Calculated properties

Q: What does HSE06 give for Ti4IrNi3 (R-3m) (-1.6% biaxial strain in the (0001) plane)?
A: The D(E) averaged from about 0.2 eV below to about 0.2 eV above E_F is 0.668 states/eV per atom, the strain energy per atom is 5.152 meV atom⁻¹ and the average in-plane stress (σ_xx + σ_yy)/2 (tensile > 0) is -3.947 GPa.

Task: estimate the r2SCAN+rVV10 result for LiBaBiSe3 (P21/m).
Answer: hole effective mass at 12° from the normal to the bc plane 1.2 m₀, m_h* (∥ b) 1.5 m₀ and m_h* (12° from c) 3.1 m₀

Q: What does GAM give for Hg5STe4 (Imm2)?
A: The heat of formation is -0.02 eV atom⁻¹.

Q: What does r2SCAN with spin–orbit coupling give for holes in the valence band of beta-BaCu₄S₃ (remark: The undoped crystal's own electrons and holes change the coefficient by 10 μV/K or more up to 10¹⁸ per cm³ at 300 K, up to 10¹⁹ at 600 K and up to 10²⁰ at 900 K, and the second set's often at heavier doping and lower temperature too. Those values, of which some even have their sign reversed, hang on the gap, and on giving electrons and holes the same relaxation time. r2SCAN usually makes a gap too narrow. HSE06 gives these bands a gap of 0.88 eV)?
A: The thermopower at 900 K for a doping level of 1e+18 cm⁻³ is -20 μV K⁻¹, the thermopower at 900 K for a doping level of 1e+19 cm⁻³ is 44 μV K⁻¹, the thermopower at 900 K for a doping level of 1e+20 cm⁻³ is 203 μV K⁻¹ and the thermopower at 900 K for a doping level of 1e+21 cm⁻³ is 91 μV K⁻¹.

Task: estimate the r2SCAN with HSE06 band edges result for Fᵢ in monoclinic AgSO₃F (P2₁) (optimal growth conditions for forming the defect) (remark: further charges may be stable).
Answer: energy of defect formation with the Fermi level at the gap centre 0.42 eV

Q: What does r2SCAN+rVV10 give for Cs2WSe4 (Pnma)?
A: The energy above the convex hull is 0.0 meV atom⁻¹, the cohesion energy is 4.01 eV atom⁻¹, the calculated density is 5.03 g/cm^3 and the DFT+SOC formation energy is -1.034 eV atom⁻¹.

Task: estimate the r2SCAN result for La2Rh4GaSb3 (P-4m2).
Answer: electronic DOS at the Fermi energy 0.58 per eV per atom

Q: What does r2SCAN give for tetragonal Sc₂ZrAs₂ (P4/mbm)?
A: The magnetic moment is 0.00 μB/atom.

Experiment gives Cu2GeSe3 (Cc) a volume of 21.48 Å³/atom (293 K, diffraction).
Task: estimate the PET-MAD-S 1.6 (machine-learned potential) result for orthorhombic Cu₂GeSe₃ (Imm2).
Answer: cell volume per atom 21.6 Å³ per atom

Task: estimate the HSE06+D3 result for triclinic C₁₀H₁₇ (P1̄).
Answer: magnetic moment 0.00 μB/atom

Q: What does r2SCAN give for tetragonal VNiPd₆ (P4/mmm)?
A: The electronic DOS at the Fermi energy is 0.91 per eV per atom.

Q: What does r2SCAN give for monoclinic Y₆GeAs₃S₂ (C2/m)?
A: The unscreened Drude plasma energy is 3.21 eV, the smallest principal Drude plasma energy ħω_p is 3.11 eV, the first (lowest) plasmon energy is 16.54 eV, the absorptance averaged over the solar spectrum in the opaque limit is 65 %, the visible light transmittance of a 10 nm film is 49 % and the spectral width of the indefinite-permittivity range is 0.00 eV.

Q: What does r2SCAN+rVV10 give for tetragonal Ba₂MgZnSb₄ (I4̄m2)?
A: The electronic DOS at the Fermi energy is 0.12 per eV per atom.

Q: What does r2SCAN give for tetragonal FeIr₃Al₄ (P4/mmm)?
A: The shear modulus is 146 GPa, the Young's modulus of elasticity is 364 GPa, the Poisson ratio is 0.25, the calculated density is 11.9 g/cm^3, the bulk modulus (K) is 240 GPa and the elastic anisotropy index Aᵁ is 0.00.

Task: estimate the r2SCAN with HSE06 band edges result for Al(Si) in moganite (SiO₂) (C2/c) (Wyckoff position 8f (0.17, 0.25, 0.15), at the chemical potential limit most favorable to the defect) (remark: further charges may be stable).
Answer: energy of defect formation with the Fermi level at the gap centre 0.41 eV

Q: What does r2SCAN give for MgFeIr4Ga2 (P4/mmm)?
A: The heat of formation is -0.46 eV atom⁻¹.